Au2GeMoO6 (space group C2) by r2SCAN -> average volume per atom 14.4 Å3/atom
La4Ba2S5O3 (space group Cm) by MACE-MPA-0+D3(BJ) (machine-learned potential) -> average volume per atom 26.6 Å3/atom
ZnVZr2 (space group P4/mmm) by r2SCAN -> average volume per atom 19.0 Å3/atom
Cd2OS (space group Pnma) by SevenNet-l3i5 (machine-learned potential) -> average volume per atom 20.0 Å3/atom
LaLuScAg3 (space group I4/mmm) by r2SCAN -> average volume per atom 23.0 Å3/atom
fcc molybdenum by LDA -> average volume per atom 15.2 Å3/atom; vs lab value: Mo (Im-3m): volume 15.59 Å³/atom (diffraction)
Pd2Fe2ScZr3 (space group I4mm) by PBEsol -> average volume per atom 16.6 Å3/atom
C11H17Br2InN4OS (space group P-1) by r2SCAN+rVV10 -> average volume per atom 10.8 Å3/atom
ZnCr2Se4 (space group Fd-3m) by AM05 -> average volume per atom 20.3 Å3/atom
Na2N2Cl (space group C2/m) by HSE06 -> average volume per atom 17.2 Å3/atom
cubic La2O3 (space group Ia-3) by MACE-MPA-0 (a learned potential that was trained on PBE), at its own relaxed structure and not DFT's -> average volume per atom 18.5 Å3/atom; vs lab value: volume 18.62 Å³/atom (diffraction)
yttrium orthoniobate (YNbO4) (space group P2/c) by HSE06 -> average volume per atom 12.1 Å3/atom; vs lab value: YNbO4 (C2/c): volume 12.36 Å³/atom (diffraction)
C2H4N8O2Zn (space group C2/c) by r2SCAN+rVV10 -> average volume per atom 9.7 Å3/atom; vs lab value: volume 10.14 Å³/atom (153 K, diffraction)
Nb6Sr14O29 (space group P1) by r2SCAN+rVV10 -> average volume per atom 15.4 Å3/atom
SnAl2ZnN4 (space group Cm) by r2SCAN -> average volume per atom 11.9 Å3/atom
Ga4BAs4Sb (space group R3m) by r2SCAN+D4 -> average volume per atom 21.9 Å3/atom
YSc4Zr (space group Amm2) by r2SCAN -> average volume per atom 25.8 Å3/atom
FrCs2ScF6 (space group I4/m) by PET-MAD-S 1.6 (machine-learned potential) -> average volume per atom 22.8 Å3/atom
Sc3IrRhGe (space group I4/mmm) by PET-MAD-S 1.6 (machine-learned potential) (remark: doubtful: it relaxed to a cell whose proportions differ from the given one's by over 8%) -> average volume per atom 17.4 Å3/atom
NbKSe3 (space group Pm-3m) by SCAN -> average volume per atom 26.3 Å3/atom
Rb5Au2I (space group I4/mcm) by r2SCAN -> average volume per atom 45.5 Å3/atom
SrCu4Al6 (space group P-6m2) by r2SCAN -> average volume per atom 16.0 Å3/atom
CrScO4 (space group I41/amd) by r2SCAN -> average volume per atom 11.6 Å3/atom
KSbSe2 (space group P-1) by r2SCAN -> average volume per atom 31.6 Å3/atom; vs lab value: volume 30.48 Å³/atom (diffraction)